Calculated properties

CsIn3 in I-4m2 by r2SCAN meta-GGA -> root-mean-square displacement of cesium along the c axis at 298 K 0.172 angstrom, √⟨u_⊥c²⟩ of Cs at 298 K 0.185 angstrom, root-mean-square displacement of indium along the c axis at 298 K 0.133 angstrom, √⟨u_⊥c²⟩ of In at 298 K 0.143 angstrom
TbCuGe in P63mc by r2SCAN meta-GGA -> magnitude of C_Q(Ge) 5.18 MHz, highest NQR transition frequency for Ge 0.863 MHz
Zr2NiN in Cmcm by r2SCAN meta-GGA -> Zr 4d orbital occupancy per atom 2.8, Zr 4d-band center vs. E_F (occupied states) -3.03 eV, Ni 3d orbital occupancy per atom 8.8, Ni 3d-band center vs. E_F (occupied states) -2.55 eV, N 2p orbital occupancy per atom 4.1, N 2p-band center vs. E_F (occupied states) -5.02 eV
Ti2NbIn in P4/mmm, (110) face, film thickness 9.4 Å by HSE06 hybrid DFT -> calculated band gap 0.0 eV
Y3Mn2Sb3O14 in R-3m by r²SCAN+U -> incompressibility 174 GPa
Cu5Au5Sn2 in P2, superlattice with 1/1 periodicity by r2SCAN meta-GGA -> enthalpy of formation 0.0 eV per atom
a-La2O3-HfO2 (43.9 mol% La2O3, balance HfO2) by r²SCAN+rVV10 (remark: a learned potential made the glass) -> harmonic vibrational heat capacity per unit mass at 500 K 0.342 J g⁻¹ K⁻¹, harmonic vibrational heat capacity per unit mass at 600 K 0.350 J g⁻¹ K⁻¹
Ga4Al5 in Cmmm, neutral vacancy on the aluminum sublattice (V_Al), Wyckoff 2c, x = 0.5, y = 0, z = 0.5, aluminum-rich by r2SCAN meta-GGA -> formation energy -0.1 eV
RbTl2CrBr6 in R-3 by HSE06 hybrid DFT -> calculated band gap 2.7 eV
Cu2HgSiTe2S2 in C2 by r²SCAN+SOC (remark: The undoped crystal's own electrons and holes change the coefficient by 10 μV/K or more up to 10¹⁸ per cm³ at 600 K and up to 10¹⁹ at 900 K, and the second set's often at heavier doping and lower temperature too. Those values, of which some even have their sign reversed, hang on the gap, and on giving electrons and holes the same relaxation time. r2SCAN usually makes a gap too narrow. HSE06 gives these bands a gap of 0.96 eV) -> intrinsic carrier conc. (T = 300 K) 3.1e+15 cm^-3, intrinsic carrier conc. (T = 600 K) 4.3e+17 cm^-3, intrinsic carrier conc. (T = 900 K) 4e+18 cm^-3
Cs4AcO4 in C2/m by r²SCAN+rVV10 -> convex hull distance ΔE_hull 67 meV per atom, cohesive energy 3.89 eV per atom, calculated density 5.90 g/cc, ΔE_f with SOC -1.861 eV per atom
Rb6AuBr3Cl2 in C2/m by r²SCAN+rVV10 shifted to the HSE06 gap -> n(0) 1.69, optical permittivity ε_opt 2.85, index of refraction n for 589 nm light 1.74, long-wavelength Δn 0.007, birefringence (λ = 589 nm) 0.013, Abbe coefficient 20
MnSbS2Br in C2/m by r²SCAN+rVV10 -> nearest-neighbour bond length d(Sb–S) 2.49 angstrom, nearest-neighbour bond length d(Mn–S) 2.50 angstrom, nearest-neighbour bond length d(Mn–Br) 2.65 angstrom
ZnAl2O4 spinel in Fd-3m by a learned potential, at 300 K with vibrations, on a structure that the potential relaxed and DFT didn't -> V(300 K) from an ML potential including phonons 9.44 A^3/atom [measured: volume 9.44 Å³/atom (diffraction)]
β-Mn3Al9Si, for T = 300 K by r2SCAN meta-GGA -> median free path ℓ of the phonons that carry heat 28 nm, median heat-carrier speed 4.1 km s⁻¹, τ_median of heat-conducting phonons 6.3 ps
Ti2SnO6 in P-42_1m by r²SCANh -> volume per atom 11 A^3/atom